Formula & Space group & System & Method & Result & expt. \\
\hline
Bi2S3 (bismuth sulfide) & P21/m, No. 11 & - & r2SCAN & Voigt–Reuss–Hill shear modulus 10.63 GPa; E_VRH 27.40 GPa; Poisson's ratio (Hill) 0.288; speed of sound (longitudinal, polycrystalline) 2.476 km s⁻¹; shear sound speed (polycrystalline) 1.350 km s⁻¹ & Bi2S3 (Pnma): Young's modulus 41.5 GPa, longitudinal speed of sound 2.864 km/s, transverse speed of sound 1.6 km/s \\
CdHg2Zn2Se5 (cadmium mercury zinc selenide) & R3m, No. 160 & - & Stillinger-Weber (force field) & Voigt–Reuss–Hill shear modulus 24.31 GPa; E_VRH 64.00 GPa; elastic stiffness c11 100.8 GPa; elastic stiffness c12 44.00 GPa; elastic stiffness c13 36.72 GPa; elastic stiffness c33 88.02 GPa & - \\
PdAuIn4 intermetallic & P4/mmm, No. 123 & - & PET-OMat-S (machine-learned potential) & Voigt–Reuss–Hill shear modulus 25.05 GPa; E_VRH 65.42 GPa; elastic stiffness c11 88.53 GPa; elastic stiffness c12 36.93 GPa; elastic stiffness c13 42.48 GPa; elastic stiffness c33 84.65 GPa & - \\
Cr4Mn6AlIn intermetallic & P4/mmm, No. 123 & superlattice period 1 + 1 & MACE-MPA-0 (machine-learned potential) & Voigt–Reuss–Hill shear modulus 88.23 GPa; E_VRH 213.2 GPa; elastic stiffness c11 225.6 GPa; elastic stiffness c12 58.89 GPa; elastic stiffness c13 80.07 GPa; elastic stiffness c33 205.1 GPa & - \\
Cu8Ga & I4/mmm & - & PET-OMat-S (machine-learned potential) & Voigt–Reuss–Hill shear modulus 45.25 GPa; E_VRH 122.0 GPa; elastic stiffness c11 214.7 GPa; elastic stiffness c12 71.78 GPa; elastic stiffness c13 117.4 GPa; elastic stiffness c33 165.9 GPa & - \\
In3Ga3As4P2 & P3m1 & - & PBEsol & Voigt–Reuss–Hill shear modulus 33.90 GPa; E_VRH 86.49 GPa; elastic stiffness c11 113.4 GPa; elastic stiffness c12 40.98 GPa; elastic stiffness c13 35.06 GPa; elastic stiffness c33 130.0 GPa & - \\
B2PAs & I-42d, No. 122 & - & PBEsol & Voigt–Reuss–Hill shear modulus 144.9 GPa; E_VRH 331.6 GPa; elastic stiffness c11 310.6 GPa; elastic stiffness c12 76.62 GPa; elastic stiffness c13 78.07 GPa & - \\
Y3Co2Sn3 intermetallic & C2/m, No. 12 & - & MACE-MPA-0 (machine-learned potential) & Voigt–Reuss–Hill shear modulus 31.65 GPa; E_VRH 82.90 GPa; Poisson's ratio (Hill) 0.309; speed of sound (longitudinal, polycrystalline) 4.092 km s⁻¹; shear sound speed (polycrystalline) 2.149 km s⁻¹; Debye temperature ΘD from the average sound velocity 253.7 K & - \\